Formula, Space group, Case, Method, Remark, Result, experiment
K₂(OH)Br, P2₁/m, H self-interstitial, r2SCAN with HSE06 band edges, -, transition level above valence band (+1/0) 3.42 eV; transition level below conduction band (+1/0) 1.75 eV, -
TiTa2C3, Immm, -, r2SCAN, -, states at the Fermi level 0.29 per eV per atom, -
C₈H₆Br₄, P-1, -, r2SCAN+D3(BJ), -, volume 15 Å³/atom, "volume 14.70 Å³/atom (100 K, diffraction)"
OCl₂, I4₁/amd, -, r2SCAN+D3(BJ), -, lowest optical phonon at the zone centre (negative if imaginary) 67.83 cm⁻¹, -
MoO3, Pna21, "S on O's site, site 4a at 0.2 0.29 0.46", r2SCAN with HSE06 band edges, further charges may be stable, transition level above valence band (+4/+2) 2.37 eV; transition level below conduction band (+4/+2) 0.71 eV; transition level above valence band (+2/0) 2.46 eV; transition level below conduction band (+2/0) 0.62 eV, -
Dy3AlS6, Cmc21, -, r2SCAN, -, volume 23 Å³/atom, -
Ca₂Au₃Ge, Pmm2, -, r2SCAN, -, colour CIELAB (L*) 75; colour CIELAB (a*) 3; colour CIELAB (b*) -2; colour CIELAB (C*) 4, -
Bi2OS2, Cmc21, -, r2SCAN, signs depend on the cell's orientation, piezoelectric stress coefficient (e15) -1.06 C/m²; piezoelectric stress coefficient (e24) 0.59 C/m²; piezoelectric stress coefficient (e31) -0.78 C/m²; piezoelectric stress coefficient (e32) 0.10 C/m²; piezoelectric stress coefficient (e33) -1.33 C/m², -
I4/mcm Mo2B(001) on F-43m GaP(100), -, -, r2SCAN+rVV10 with HSE06 band edges, this method failed a lab check: a barrier's change between two metals on one substrate, electron barrier 1.58 eV; hole barrier 0.634 eV, -
Ga2MoO4(SeO3)2, Pnma, -, r2SCAN, without LO-TO splitting, top optical phonon 997 cm-1, -
TaNb₇AsP₇, P2, "neutral Nb vacancy (site 5 of 5), 32-atom cell, from the pure elements", HSE06, doubtful: it includes the strain energy of another functional's geometry, defect formation energy 5.4 eV, -
SrMgRh₄, F-43m, "neutral Rh vacancy, 24-atom cell", LDA, -, density of states within about 0.4 eV of the Fermi level 1.099 states/eV per atom, -
YTiAg₄, Cmmm, on the lattice of YScAg4, HSE06, -, density of states within about 0.2 eV of the Fermi level 0.320 states/eV per atom; spin polarisation near the Fermi level -7.06 %; largest spin moment on one atom 1.144 μB, -
LiEuO₂, Pnma, "(100) facet, 16.9 Å film", PBEsol, -, surface energy 1.2 J/m2, -
ZnGa₄As₄S, R3m, "Mg on the Ga site, site 3a at 0 0 0.4, in the growth that favours it most", r2SCAN with HSE06 band edges, -, formation energy with Fermi level in mid gap 0.30 eV, -
orthorhombic tin tungstate (010) contacted by face-centered cubic gold (111), -, -, r2SCAN+rVV10 with HSE06 band edges, this method failed a lab check: a barrier's change between two metals on one substrate, electron barrier 0.33 eV; hole barrier 1.45 eV, -
Mn₃Sn(PO₄)₆, P1, -, r2SCAN+U, -, shear modulus 50.7 GPa; Young's modulus 121 GPa; Poisson ratio 0.20; density 3.36 g/cm³; hydrostatic bulk modulus 66.4 GPa; universal anisotropy index 0.78, -
Na3Cu2FeO6, C2/m, -, r2SCAN+U, -, density 4.57 g/cm³; energy above competing phases 58 meV/atom, -
K6TaAs4, P63mc, -, r2SCAN+rVV10, -, volume 34 Å³/atom, -
Pd12CuBi3, P4/mmm, -, r2SCAN, -, interband ε2 (0.5 eV) 61; interband ε2 (0.75 eV) 65; interband ε2 (1 eV) 56; interband ε2 (1.25 eV) 53; interband ε2 (1.5 eV) 39; interband ε2 (2 eV) 34, -
BaLiP, P6₃/mmc, -, PET-OMat-S (machine-learned potential), -, energy of formation -0.9 eV/atom, -
Ca₄PdAg₃, Pmm2, -, r2SCAN, -, permittivity at 633 nm (ε1) -10; permittivity at 633 nm (ε2) 11, -
La₄InGe₃, Pmm2, -, r2SCAN, -, field gradient Vzz (In) 9.81 ×10²¹ V/m²; field gradient's asymmetry (In) 0.95; quadrupole coupling size (In) 183 MHz; highest NQR line (In) 28.2 MHz, -
TaRuCo₂, P4/mmm, +2.4% uniaxial strain along [100], LDA, -, volume 12 Å³/atom, -